Computed values

Within r²SCAN, Lu2NbO5(OH) in P1 is found to have a density of 8.02 g/cm³, an energy above competing phases of 32 meV/atom and a cohesive energy of 6.61 eV/atom.
Within RPBE, cubic perovskite SrTaO3 in Pm-3m is found to have a computed band gap of 0.00 eV.
Within PET-OMAD-S (machine-learned potential), Sn3STe2 in P3m1 (P3m1 site ordering, fraction of unlike pairs = 17%) is found to have a volume of 28.3 Å³/atom.
TaNbCN in P3m1 was studied in MACE-MPA-0 (machine-learned potential), where its bulk modulus equals 330 GPa.
Within HSE06, PbAl(OH)2F3 in P-1 is found to have a computed least direct gap of 6.13 eV.
A 2D form of W3SeS5 was studied in PET-OMat-S (machine-learned potential), where its highest zone-centre vibration of the computed cell equals 417.0 cm⁻¹.
Experiment gives unstrained RuSb2 (Pnnm) a volume of 21.05 Å³/atom (diffraction). Within PET-MAD-S 1.6+D3(BJ) (machine-learned potential), marcasite-type RuSb2 in Pnnm (under biaxial strain of -1.2% in the (001) plane) is found to have a volume of 20.8 Å³/atom.
A sheet of TaNbS2Se2 in Cm (1 layer) was studied in PBE+D3(BJ), where its cleavage energy equals 0.55 J/m2.
wurtzite MgSe in P63mc (at 4.5 GPa) was studied in GGA-PBEsol, where its lowest optical phonon at the zone centre (negative if imaginary) equals 44.69 cm⁻¹, its mean lattice thermal conductivity at 300 K equals 7.248 W/(m K), its lattice thermal conductivity across the c axis at 300 K equals 6.517 W/(m K) and its mean lattice thermal conductivity at 300 K with a single isotope of each element equals 7.477 W/(m K).
RbScO2 in P63/mmc was studied in r²SCAN, where its mass of the electrons' large polaron equals 1.114 mₑ, its Fröhlich coupling α of the electrons equals 2.47, its binding of the electrons' large polaron equals 172.0 meV, its Fröhlich coupling α of the holes equals 5.24, its binding of the holes' large polaron equals 376.8 meV and its mean energy of the longitudinal polar phonons equals 67 meV.
Na2GaAlSi2O8 in P-4 was studied in HSE06, where its computed band gap equals 6.35 eV.
Measurements on K2HgSnSe4 (tetragonal) find a density of 5.256 g/cm³ (calculated from X-ray cell). K2HgSnSe4 in I-42m was studied in r2SCAN+rVV10, where its density equals 5.28 g/cm³, its energy above competing phases equals -26 meV/atom and its cohesive energy equals 2.99 eV/atom.
Measurements on unstrained Sb2Te3 (R-3m) find a band gap of 0.28 eV. Within r2SCAN0, Sb2Te3 in Pnma (under biaxial strain of +3% in the (100) plane) is found to have a computed band gap of 1.61 eV.
ZrCl4 in C2/m was studied in r2SCAN+rVV10, where its lowest optical vibration equals 35 cm⁻¹ and its highest vibration at Γ, with the longitudinal shift equals 432 cm⁻¹.
Within r²SCAN, PdIrF6 in R-3 is found to have a net moment of 0.00 μB/atom.
Within r2SCAN+D4, W2MoSe6 in P-62m is found to have a density-of-states mass of the electrons of 2.03 mₑ, an electrons' least distance to the next band, among the states near their edge of 0.04 eV, an electron mass in the lightest direction of 0.61 mₑ, an electron mass in the heaviest direction of 1.37 mₑ, an electrons' distance to the next band at their edge of 0.18 eV and a density-of-states mass of the holes of 1.47 mₑ.